Calculated properties

r²SCAN+rVV10 with HSE06 band edges predicts that O_S in TlGeS2 (space group Pnma) (8d (0.16, 0.5, 0.65), at the defect's most favourable chemical potentials) (remark: further charges may be stable) has a formation energy in the 0 charge state with the Fermi level at the valence band maximum of 0.44 eV.
r²SCAN+U+rVV10 predicts that Ni2NaRb3Cl9 (space group P-3m1) has a formation energy from the elements of -1.57 eV per atom.
r2SCAN meta-GGA gives Sn6V6Gd (space group P6/mmm) a shear modulus G of 77.3 GPa, a Young modulus of 180 GPa, a Poisson's ratio (μ) of 0.16, a ρ of 7.83 g/cm³, a hydrostatic bulk modulus of 88.1 GPa and an elastic anisotropy (universal index) of 0.08.
BEEF-vdW predicts that Sr9Te2Se (space group C2/m) has a DOS within ~0.4 eV of E_F of 0.927 states/eV per atom.
r²SCAN+rVV10 predicts that C11H15N3O3S (space group P-1) has a V/N of 8.8 Å³/atom.
r²SCAN+U+rVV10 predicts that CoMg3Cl8 (space group R-3m) (at 300 kelvin) has a κ-weighted median phonon group velocity for transport along the most conductive direction of 2.5 km/s and a median relaxation time of heat-carrying phonons along the highest-κ direction of 6.2 ps.
HSE06 hybrid DFT predicts that CrAg2NaBr6 (space group R3) has a magnitude of the largest Cr magnetic moment within atomic spheres of 2.94 Bohr magnetons.
rVV10 predicts that C26H16O2 (space group P2_1/c) (+1% isotropic strain within the (010) plane) has a V/N of 9.7 Å³/atom. When unstrained C26H16O2 (P21/c) is measured, the volume is 10.26 Å³/atom (296 K, diffraction).